{"compound": "tetragonal Rb2Au(HF2)F4", "space_group": "I4/mmm", "method": "r²SCAN", "convex hull distance ΔE_hull [meV/atom]": 43, "crystal binding energy relative to isolated atoms [eV/atom]": 3.35, "crystal density [g/cm3]": 5.00, "formation energy with SOC [eV/atom]": -2.105}
{"compound": "orthorhombic Sc5BiSe4", "space_group": "Immm", "system": "neutral Se vacancy (VSe) (site 2 of 2), 30 atoms per supercell, pure elements as reference", "method": "r²SCAN", "formation energy [eV]": 4.28}
{"compound": "rock-salt LuBi", "space_group": "Fm-3m", "method": "r²SCAN+rVV10", "calculated electronic band gap [eV]": 0.00, "measured": "band gap 0 eV (metallic, no gap)"}
{"compound": "orthorhombic ordered Mg0.25Cd0.75O", "space_group": "Cmmm", "method": "r²SCAN", "effective hole mass parallel to b [m₀]": 0.51, "m*h,∥c [m₀]": 1.3, "hole effective mass along a [m₀]": 1.4}
{"compound": "monoclinic Li2Cu2NpTe4", "space_group": "C2/m", "method": "r²SCAN+rVV10", "size of the Cu NMR quadrupolar coupling CQ [MHz]": 3.57, "highest NQR transition frequency for Cu [MHz]": 2.03}
{"compound": "rhombohedral CoSb16Si15Te48", "space_group": "R3", "method": "r²SCAN+rVV10", "volume per atom [Å3/atom]": 32.1}
{"compound": "tetragonal La4Fe2Zn2BC", "space_group": "I4/mmm", "method": "PBEsol+SOC", "density of states N(E) averaged over approximately EF ± 0.2 eV [states/eV per atom]": 0.889, "largest on-site spin moment [μB]": 0.519, "max. abs. orbital moment on a single atom [μB]": 0.055}
{"compound": "hexagonal TiS", "space_group": "P-6m2", "system": "P on the S site (PS), 1/27 substitution", "method": "GFN1-xTB (tight binding)", "density of states N(E) averaged over approximately EF ± 0.4 eV [states/eV per atom]": 2.599}
{"compound": "orthorhombic TiMoAuAl", "space_group": "Pmmm", "method": "r²SCAN", "number of electrons in occupied 3d states per Ti atom": 2.8, "EF-referenced center of mass of the occupied Ti 3d partial DOS [eV]": -1.81, "number of electrons in occupied 4d states per Mo atom": 5.6, "EF-referenced center of mass of the occupied Mo 4d partial DOS [eV]": -1.67, "number of electrons in occupied 5d states per Au atom": 9.5, "EF-referenced center of mass of the occupied Au 5d partial DOS [eV]": -5.71}
{"compound": "tetragonal HfZr4C4", "space_group": "I4/m", "method": "r²SCAN", "main component Vzz of the EFG tensor at Hf [×10²¹ V/m²]": 48.3, "EFG asymmetry parameter η at the Hf site": 0.00, "size of the Hf NMR quadrupolar coupling CQ [MHz]": 3936, "highest NQR transition frequency for Hf [MHz]": 844, "main component Vzz of the EFG tensor at Zr [×10²¹ V/m²]": 6.34, "EFG asymmetry parameter η at the Zr site": 0.17}
{"compound": "Ni3InTe2", "space_group": "I4/mmm", "method": "r²SCAN", "d ln μ/d ln V of the magnetic moment μ": 1.89, "bulk modulus (K) [GPa]": 81.0}
{"compound": "rhombohedral MgHfO3", "space_group": "R3c", "method": "r²SCAN", "single-crystal elastic constant C11 [GPa]": 315, "single-crystal elastic constant C12 [GPa]": 125, "single-crystal elastic constant C13 [GPa]": 101, "single-crystal elastic constant C33 [GPa]": 273, "single-crystal elastic constant C44 [GPa]": 102, "single-crystal elastic constant C14 [GPa]": 4.6}
{"compound": "Ca2Rh4GeAs3", "space_group": "P-4m2", "method": "r²SCAN", "volume per atom [Å3/atom]": 17.7}
{"compound": "rock-salt CaTe", "method": "derived from diffusion Monte Carlo on cohesion (with LDA's fixed nodes) and from the RPA on formation and cohesion (on r²SCAN's orbitals)", "amount by which the random phase approximation underestimates the cohesive energy [eV/atom]": 0.30}
{"compound": "tetragonal Li4BaN2", "space_group": "I4_1/amd", "method": "HSE06", "calculated minimum direct energy gap [eV]": 1.96, "calculated band gap with SOC [eV]": 1.59}
{"compound": "monoclinic V3O5F", "space_group": "P2_1", "method": "r²SCAN+U", "d ln μ/d ln V of the magnetic moment μ": 0.18, "bulk modulus (K) [GPa]": 196}
{"compound": "tetragonal ZrPt5Sb", "space_group": "P4/mmm", "method": "PET-MAD-S 1.6 (machine-learned potential)", "lowest optical-branch frequency at the BZ center (negative for an imaginary mode) [cm^-1]": 75.76}
{"compound": "Ni3Si0.25Ge0.75", "space_group": "Pm-3m", "system": "random alloy", "method": "r²SCAN", "ΔE_mix [meV/atom]": 1.6, "regular-solution interaction parameter [eV per shared site]": 0.034, "crystal density [g/cm3]": 9.08, "excess volume relative to Vegard's law [%]": 0.0}
{"compound": "α-SnO", "space_group": "P4/nmm", "method": "r²SCAN+rVV10", "small-sphere absorption in water over the 400–700 nm range [μm²/μm³]": 2.9, "small-sphere absorption in water over the 700–1350 nm range [μm²/μm³]": 0.00}
{"compound": "orthorhombic BaOs2Si2(111) slab", "space_group": "Fddd", "method": "r²SCAN", "surface formation energy [J/m^2]": 1.30}
{"compound": "tetragonal Nb3Te2", "space_group": "I4/mmm", "system": "ε_biax = -1% in the (001) plane", "method": "rVV10", "lowest optical-branch frequency at the BZ center (negative for an imaginary mode) [cm^-1]": 53.73}
{"compound": "orthorhombic Y4CoNi3", "space_group": "Pmm2", "method": "r²SCAN", "g(EF) [per eV per atom]": 0.72}
{"compound": "tetragonal Zr5SnSi2", "space_group": "I4/mcm", "method": "r²SCAN", "G [GPa]": 70.9, "Young's modulus E [GPa]": 178, "Poisson's ratio": 0.26, "crystal density [g/cm3]": 6.44, "bulk modulus (K) [GPa]": 121, "elastic anisotropy (universal index)": 0.25}
{"compound": "tetragonal WPd2Ag", "space_group": "P4/mmm", "system": "neutral Ag on the Pd site (AgPd), simulation box of 32 atoms", "method": "r²SCAN", "density of states N(E) averaged over approximately EF ± 0.4 eV [states/eV per atom]": 0.512}
{"compound": "bixbyite In2O3", "space_group": "Ia-3", "system": "Mg on In's site next to N on O's site", "method": "HSE06", "metastable trap level Et − Ev (2+/3+) [eV]": 1.01, "metastable trap depth Ec − Et (2+/3+) [eV]": 1.60, "metastable trap level Et − Ev (0/1+) [eV]": 2.44, "metastable trap depth Ec − Et (0/1+) [eV]": 0.17, "metastable trap level Et − Ev (1−/0) [eV]": 2.27, "metastable trap depth Ec − Et (1−/0) [eV]": 0.33}
{"compound": "monoclinic CaPb2UO6", "space_group": "P2_1/c", "system": "holes", "method": "HSE06 + spin-orbit coupling", "Seebeck coefficient at 600 K and a carrier concentration of 1e+18 cm⁻³ [μV K⁻¹]": 691, "Seebeck coefficient at 600 K and a carrier concentration of 1e+19 cm⁻³ [μV K⁻¹]": 493, "Seebeck coefficient at 600 K and a carrier concentration of 1e+20 cm⁻³ [μV K⁻¹]": 299, "Seebeck coefficient at 600 K and a carrier concentration of 1e+21 cm⁻³ [μV K⁻¹]": 128}
{"compound": "monoclinic ordered In0.25Ga0.5Al0.25As0.5P0.5", "space_group": "P2", "method": "r²SCAN+D4", "remark": "doubtful: it includes the strain energy of another functional's geometry", "enthalpy of mixing ΔH_mix from the P-42m end members InGa2AlP4 and InGa2AlAs4 [meV/atom]": 6.861}
{"compound": "ZrSi2(021) (Cmcm) on a Zr2Si(211) (I4/mcm) substrate", "method": "r²SCAN+rVV10", "work per unit area to separate the interface into two free surfaces [J/m^2]": 3.11, "minimum distance across the interface d_min [Å]": 2.49, "ΔΦ (ZrSi2 relative to Zr2Si) [eV]": 0.794}
{"compound": "triclinic MnAs4O7", "space_group": "P1", "method": "r²SCAN+U", "calculated electronic band gap [eV]": 3.97}
{"compound": "orthorhombic Zr2AtCl5", "space_group": "Amm2", "method": "r²SCAN+rVV10", "average partial charge on zirconium by Bader partitioning [e]": 1.92, "average partial charge on astatine by Bader partitioning [e]": -0.45, "average partial charge on chlorine by Bader partitioning [e]": -0.68}
{"compound": "orthorhombic Sr2SnS3F2", "space_group": "Pnma", "method": "r²SCAN", "convex hull distance ΔE_hull [meV/atom]": 0.0, "crystal binding energy relative to isolated atoms [eV/atom]": 4.61, "crystal density [g/cm3]": 4.22, "formation energy with SOC [eV/atom]": -2.429}
{"compound": "D022 VNi3", "method": "r²SCAN", "V root mean square displacement (1D RMSD) at 0 K [Å]": 0.039, "Ni root mean square displacement (1D RMSD) at 0 K [Å]": 0.039}